Experimental results

B3Pb3NO10 (Pnma, 68 atoms per cell, 293 K, diffraction) | measured | cell volume V 915.5 Å³
CaCrO4 (chromatite, zircon type, I41/amd, 24 atoms per cell) | measured | cell volume V 329.9 Å³
SmCuMo2O8 (Pbca, Z = 8, diffraction) | measured | cell volume V 1483 Å³
SrFBr (PbFCl type, P4/nmm, 6 atoms per cell) | measured | cell volume V 130.5 Å³
VCr2C2 (Cmcm, 20 atoms per cell, diffraction) | measured | cell volume V 185.4 Å³
PtFe3N (perovskite-like, M on 1a corner site, Pm-3m, 5 atoms per cell) | measured | cell volume V 57.38 Å³
MnAl2O4 (galaxite (spinel), Fd-3m, Z = 8) | measured | cell volume V 565.6 Å³
CoSiH12O6F6 (R-3, hexagonal axes, Z = 3, diffraction) | measured | cell volume V 736.6 Å³
BMo2 (C16, I4/mcm, 12 atoms per cell) | measured | cell volume V 145.8 Å³
KNd2CuS4 (Cmcm, Z = 4, diffraction) | measured | cell volume V 776.7 Å³
DyAgGe (P-62m, 9 atoms per cell, diffraction) | measured | cell volume V 183.5 Å³
ThAu2 (P6/mmm, Z = 1, diffraction) | measured | cell volume V 66.19 Å³
K2ZnC4N4 (R-3c, hexagonal axes, 132 atoms per cell, diffraction) | measured | cell volume V 2684 Å³
Pa (α, tetragonal, I4/mmm, 2 atoms per cell) | measured | cell volume V 50.03 Å³
Ba2FeSbS5 (orthorhombic Pnma, Pnma, 36 atoms per cell, powder, 300 K, synchrotron XRPD Rietveld) | measured | cell volume V 949.3 Å³
CaO (Fm-3m, Z = 4, 300 K, diffraction) | measured | cell volume V 111.4 Å³
RhSe (P63/mmc, 4 atoms per cell, diffraction) | measured | cell volume V 63.8 Å³
SrN2O6 (Pa-3, 36 atoms per cell, diffraction) | measured | cell volume V 471.1 Å³
BPH21C6N3 (Cc, 128 atoms per cell, 158 K, diffraction) | measured | cell volume V 1108 Å³
Ca(BH4)2 (P42/m, Z = 2, powder, synchrotron X-ray diffraction) | measured | cell volume V 204.5 Å³
TaS2 (hexagonal, two-layer, P63/mmc, Z = 2) | measured | cell volume V 114.8 Å³
ErPdSn (Fe2P type, P-62m, Z = 3) | measured | cell volume V 188.4 Å³
Co2MnAl (Fm-3m, 16 atoms per cell) | measured | cell volume V 190.6 Å³
KC3O3N4H5S (P21/c, 68 atoms per cell, 294 K, diffraction) | measured | cell volume V 789.1 Å³
BeNi (B2, Pm-3m, Z = 1) | measured | cell volume V 18.09 Å³
K2TaCl6 (Fm-3m, Z = 4, single crystal, 298 K, single-crystal X-ray diffraction) | measured | cell volume V 993.4 Å³
V3Sn (Pm-3n, 8 atoms per cell, diffraction) | measured | cell volume V 122.8 Å³
Au2Bi (maldonite, Fd-3m, Z = 8) | measured | cell volume V 508.2 Å³
CsNiF3 (6H, P63/mmc, Z = 6, X-ray diffraction) | measured | cell volume V 461.2 Å³
FeTi (CsCl structure, Pm-3m, Z = 1, 298 K) | measured | cell volume V 26.38 Å³
Rb2UO4 (K2MgF4 type, I4/mmm, 14 atoms per cell) | measured | cell volume V 261.1 Å³
GaP (cubic, F-43m, 8 atoms per cell, 300 K) | measured | cell volume V 162 Å³